First-principles data

r2SCAN+U predicts that La2NiO4 (space group Cmce) has a computed smallest direct gap of 3.04 eV.

DFT-HSE06 predicts that Ba3ZnTiWO9 (space group P63mc) has a computed smallest direct gap of 4.49 eV, a D_calc of 6.83 g cm⁻³ and a decomposition energy ΔEd (compound minus competing phases) of 5 meV atom⁻¹.

r2SCAN+U+rVV10 predicts that TlFe2Br6Cl2 (space group P-3) has a computed smallest direct gap of 1.14 eV and a computed band-gap energy (incl. SOC) of 0.39 eV.

DFT-HSE06 gives Ag2HgTcF8 (space group P2/m) a computed smallest direct gap of 2.88 eV.

DFT-r2SCAN predicts that NaRa2PuO6 (space group Fm-3m) has a computed smallest direct gap of 2.21 eV and a computed band-gap energy (incl. SOC) of 1.52 eV.

DFT-HSE06 gives Ba6SbSe4 (space group Cmcm) a computed smallest direct gap of 0.15 eV.

DFT-HSE06 predicts that C15H7BBr4F2N2 (space group C2/c) has a computed smallest direct gap of 2.22 eV and a computed band-gap energy (incl. SOC) of 2.22 eV.

DFT-HSE06 gives γ-In2Se3 (space group P61) a computed smallest direct gap of 1.95 eV and a computed band-gap energy (incl. SOC) of 1.87 eV. Measurements on it find a band gap of 1.81 eV (γ).

DFT-HSE06 predicts that InSn2Cl5 (space group I4/mcm) has a computed smallest direct gap of 3.51 eV and a computed band-gap energy (incl. SOC) of 3.43 eV.

DFT-r2SCAN gives Sr4Sn4O11 (space group Pm) a computed smallest direct gap of 1.00 eV and a computed band-gap energy (incl. SOC) of 0.30 eV.

DFT-r2SCAN gives KMoO3(IO3) (space group P21/c) a computed smallest direct gap of 3.38 eV and a computed band-gap energy (incl. SOC) of 3.36 eV.

r2SCAN+rVV10 predicts that IBrCl2 (space group P-1) has a computed smallest direct gap of 1.64 eV and a computed band-gap energy (incl. SOC) of 1.57 eV.

DFT-HSE06 predicts that SmCo(SeO3)2Cl (space group P-1) (remark: 4f levels left out) has a computed smallest direct gap of 4.72 eV.

DFT-HSE06 gives CsLiO (space group Cmce) a computed smallest direct gap of 3.80 eV and a computed band-gap energy (incl. SOC) of 3.78 eV.

DFT-HSE06 gives TlOsTaO6 (space group Cm) a computed smallest direct gap of 0.97 eV.

HSE06, corrected for spin-orbit coupling predicts that InSb2S4Cl (space group C2/m) has a computed smallest direct gap of 2.26 eV. In experiments on it, the band gap is 1.8 eV (UV-vis diffuse reflectance).

DFT-HSE06 gives Sr2InRhO6 (space group Fm-3m) a computed smallest direct gap of 1.42 eV.

HSEsol gives VOCl (space group Pmmn) a computed smallest direct gap of 2.93 eV. When it is measured, the band gap is 2.0 eV (bulk).

DFT-HSE06 gives KNaCe2S4 (space group Imma) a computed smallest direct gap of 2.52 eV.

DFT-HSE06 gives BaHfS3 (space group Pnma) a computed smallest direct gap of 2.04 eV.

r2SCAN+rVV10 gives CaMg2P2 (space group P-3m1) a computed smallest direct gap of 2.78 eV.

DFT-HSE06 predicts that AlTe (space group R-3m) has a computed smallest direct gap of 2.24 eV, a computed band-gap energy (incl. SOC) of 1.49 eV and a computed smallest same-k valence-to-conduction gap with SOC of 2.17 eV.

DFT-HSE06 predicts that MgBe2S3 (space group Cc) has a computed smallest direct gap of 4.36 eV, a D_calc of 2.29 g cm⁻³ and a decomposition energy ΔEd (compound minus competing phases) of 64 meV atom⁻¹.

DFT-HSE06 predicts that C4H3N3O4 (space group P21/c) has a computed smallest direct gap of 3.93 eV and a computed band-gap energy (incl. SOC) of 3.80 eV.